## Li2PdSi (R-3m)
DFT-r2SCAN results
magnetic moment: 0.00 μB/atom

## MgZn2S3 (Cmc21)
DFT-HSE06 results
magnetic moment: 0.00 μB/atom

## hafnium titanate (Cmmm)
DFT-HSE06 results
magnetic moment: 0.00 μB/atom

## Sr2PdIn6 (P-3m1)
DFT-r2SCAN results
magnetic moment: 0.00 μB/atom

## MnFeNiSn (F-43m)
DFT-r2SCAN results
magnetic moment: 1.17 μB/atom
observed: MnFeNiSn (alloy, disordered quaternary Heusler, F-43m): saturation moment per atom = 1.045 μB (magnetisation)

## Cr5FeRh6 (Immm)
DFT-r2SCAN results
magnetic moment: 0.00 μB/atom

## MnZr2O6 (C2/m)
r2SCAN+U results
magnetic moment: 0.33 μB/atom

## MnPt2Al (Cmmm), (010) in-plane biaxial strain of +2%
DFT-r2SCAN results
remark: not the ground state
magnetic moment: 1.13 μB/atom